When InP (indium phosphide) (under uniaxial strain of -2.25% in the [001] direction, other dimensions fixed) is calculated with Vashishta (force field), the energy relative to the unstrained cell is 4.174 meV/atom and the uniaxial stress, positive in tension is -2.381 GPa.

We ran mBJ on ordered Na$_{1.5}$Li$_{1.5}$Sb (space group P$\bar{6}$m2, no. 187) and found that its hole mass (harmonic mean over directions) is 0.543 m_e.

We ran r2SCAN+rVV10 on ScC$_2$O$_3$ (space group C2/m, no. 12) and found that its static permittivity is 9.8.

We ran SevenNet-0 (machine-learned potential) on Al$_2$ScN$_3$ (space group I$\bar{4}$m2, no. 119) (uniaxial strain ∥ [110]: -1%) and found that its volume is 11.9 Å³ per atom.

In the lab, LiBr (Fm-3m) at ambient pressure shows a band gap of 7.6 eV. We ran GGA-PBEsol on rock-salt lithium bromide (under 5 GPa) and found that its computed smallest direct gap is 5.677 eV.

We ran r²SCAN on Ti3Be5 (space group P4/mmm) and found that its density is 3.40 g/cm³, its energy above competing phases is 136 meV/atom, its cohesive energy is 4.23 eV/atom and its states at Fermi level is 0.31 per eV per atom.

Experiment gives unstrained SrF2 (Fm-3m) an electronic permittivity of 2.08 (square of refractive index, labelled sodium D line) and a refractive index of 1.435 (at 750 nm). When SrF$_2$ (strontium fluoride) (space group Fm$\bar{3}$m, no. 225) (at the lattice parameters of BaF$_2$) is calculated with GGA-PBEsol, the lowest optical phonon at the zone centre (negative if imaginary) is 111.0 cm⁻¹, the mean electronic relative permittivity is 2.155, the long-wavelength refractive index (mean over directions) is 1.468 and the birefringence (extraordinary less ordinary index) is 0.000.

We ran r²SCAN on NbTaC (space group P3m1, no. 156) ((1,1) superlattice) and found that its volume is 14.0 Å³ per atom.

When V$_2$BeO$_6$ (space group I4/mmm, no. 139) is calculated with r2SCAN+U, the computed least direct gap is 3.10 eV.

We ran CHGNet 0.3.0 (machine-learned potential) on MoRu$_3$ (space group P4/mmm, no. 123) (at the lattice parameters of W$_3$Mo) and found that its elastic constant C44 is 33.46 GPa, its Poisson's ratio (Hill average) is 0.463, its longitudinal speed of sound in a polycrystal is 4.472 km/s, its transverse speed of sound in a polycrystal is 1.182 km/s and its elastic Debye temperature is 158.9 K.

As measured, Fe2O3 (R-3c) has a saturation moment per atom of 0.002 μB (α (hematite), in a saturating field, along perpendicular to [111], weak ferromagnetic moment of canted antiferromagnet). When α-ferric oxide (space group R$\bar{3}$c, no. 167) is calculated with r2SCAN+rVV10, the net moment is 0.00 μB per atom.

We ran r2SCAN+U on Mn$_{10}$Tb$_3$Na$_{23}$O$_{36}$ (space group C2, no. 5) and found that its density is 4.52 g/cm³ and its energy above competing phases is 45 meV/atom.

We ran PET-OMAD-S (machine-learned potential) on Mg$_2$SrAs$_2$ (space group P$\bar{3}$m1, no. 164) and found that its mean lattice thermal conductivity at 300 K is 6.421 W/(m K), its lattice thermal conductivity across the c axis at 300 K is 6.454 W/(m K), its lattice thermal conductivity along the c axis at 300 K is 6.355 W/(m K) and its mean lattice thermal conductivity at 300 K with a single isotope of each element is 6.484 W/(m K).

Measurements on KI (rocksalt, Fm-3m) at ambient pressure find a bulk modulus of 11.7 GPa (293 K). When KI (space group Fm-3m) (at 4 GPa) is calculated with GGA-PBEsol, the bulk modulus is 30 GPa.

When AlIr$_4$RhSc$_2$B$_2$ (space group Cmmm, no. 65) is calculated with r²SCAN, the density is 12.64 g/cm³, the energy above competing phases is 89 meV/atom, the cohesive energy is 6.72 eV/atom and the states at Fermi level is 0.14 per eV per atom.

When WLiO$_3$ (space group R3c, no. 161) is calculated with GGA-PBEsol, the energy of formation is -2.18 eV per atom.